Simulation summary

| Compound | Symmetry | Case | Theory | Remark | Result | experiment |
|---|---|---|---|---|---|---|
| C₁₈H₈Cl₂F₃N₅O₂ | P-1 | - | r2SCAN+rVV10 | - | energy above the convex hull 402 meV/atom; crystal binding energy relative to isolated atoms 5.20 eV per atom; density ρ 1.70 g/cm3 | - |
| Li₃As₁₁ | Cm | - | r²SCAN | - | E_f -0.26 eV per atom | - |
| Ce₂BeSiC | P2₁/m | - | r²SCAN | - | Bader volume averaged over Ce sites 21.2 Å³; Bader volume averaged over Be sites 3.6 Å³; Bader volume averaged over Si sites 32.8 Å³; Bader volume averaged over C sites 18.4 Å³ | - |
| Rb₂CO₃ | P2₁/c | - | LDA | - | computed direct gap Eg^dir 3.77 eV | - |
| Bi4Si3O12 | I-43d | - | HSE | - | computed direct gap Eg^dir 5.46 eV; computed SOC-corrected band gap 4.82 eV; density ρ 6.65 g/cm3; formation energy with respect to competing phases -32 meV/atom | optical gap 4.35 eV (single crystal, transmission cut-off wavelength), density 6.6 g/cm³ (eulytite, 298 K) |
| Cs₃OF | P2₁/m | - | r2SCAN+rVV10 | - | electron band mass 0.49 m₀ | - |
| VS | P6₃/mmc | (10-12) slab, terminated by S over 2 V, from the bulk band edges | HSE | - | surface EA 2.26 eV | - |
| L12 PdCu3 | Pm-3m | (111) surface, ending in PdCu3 over PdCu3 | r²SCAN | - | vacuum work function 4.78 eV | - |
| BaSe | R3m | - | r2SCAN+rVV10 | - | basal-plane hole effective mass 1.5 m₀; effective hole mass along the crystallographic c axis 0.29 m₀ | - |
| amorphous indium tin silicon germanium oxide (In₀.₄₆Sn₀.₃₁Si₀.₁₇Ge₀.₀₆O₁.₇₇) | - | - | r2SCAN+rVV10 | a learned potential made the glass | density ρ 5.85 g/cm3 | - |
| Ni₃Cu | P4/mmm | - | vdW-DF | - | density of states within about 0.2 eV of the Fermi energy 1.290 states/eV per atom; average band velocity magnitude at EF 2.344 10⁵ m/s; spin polarization near EF -72.24 %; highest spin magnetic moment among all atomic sites 0.606 Bohr magnetons | - |
| BaPd₃Au₉ | C2/m | - | r²SCAN | - | density of states at the Fermi energy 0.33 per eV per atom | - |
| Na₂Pb₂Ge₂O₇ | P-3 | - | r²SCAN | - | energy above the convex hull 0.0 meV/atom; crystal binding energy relative to isolated atoms 4.45 eV per atom; density ρ 6.01 g/cm3; SOC-corrected formation energy -1.693 eV per atom | - |
| RuIr₂Te₆ | C2/m | (401) slab | r²SCAN | - | specific surface energy 0.64 J/m^2 | - |
| Fe₇B₃ | P6₃mc | - | r²SCAN | - | E_f -0.15 eV per atom | - |
| Ga₄SiO₈ | C2/m | N_O center, 4i position, fractional coordinates 0.35, 0, 0.54 | r2SCAN with HSE06 band edges | - | E(0/-) - E_VBM 1.69 eV; E_CBM - E(0/-) 2.91 eV | - |
| B₅N₂P₂As | Cm | - | BEEF-vdW | - | volume per atom 9.7 Å³ per atom | - |
| Mn₂O₃ | P-1 | - | r2SCAN+U | - | splitting between the top valence band and the next same-spin band 0.19 eV | - |
| AgGaGeS4 | P1 | - | HSE | - | computed energy band gap 2.65 eV | AgGaGeS4 (Fdd2): band gap 2.8 eV |
| ordered MoSi₀.₅Ge₁.₅ | Cm | - | SCAN | doubtful: the average over energy may be far from the value at the Fermi level itself, and can even change the other way | density of states within about 0.2 eV of the Fermi energy 0.119 states/eV per atom | - |
| CdZn3Te4 | P-43m | - | r2SCAN+rVV10 and r2SCAN | - | strongest IR peak position 175 cm^-1; IR intensity of the most intense mode 741 km/mol; total IR intensity 1078 km/mol; wavenumber of the highest-lying longitudinal polar phonon 198 cm^-1 | - |
| cubic Laves phase CaPt₂ | - | - | r2SCAN+rVV10 | - | volume per atom 18.4 Å³ per atom | - |
| ScCu8In3 | R3m | - | r²SCAN | - | per-atom electron population of the occupied Sc(3d) states 1.9; centre of gravity of the occupied Sc 3d states with respect to the Fermi energy -2.36 eV; per-atom electron population of the occupied Cu(3d) states 9.7; centre of gravity of the occupied Cu 3d states with respect to the Fermi energy -3.13 eV; per-atom electron population of the occupied In(5s) states 1.2; centre of gravity of the occupied In 5s states with respect to the Fermi energy -6.00 eV | - |
| Hf₂Co₂Al | Cmmm | - | r²SCAN | - | net magnetic moment μ 0.00 μ_B/atom | - |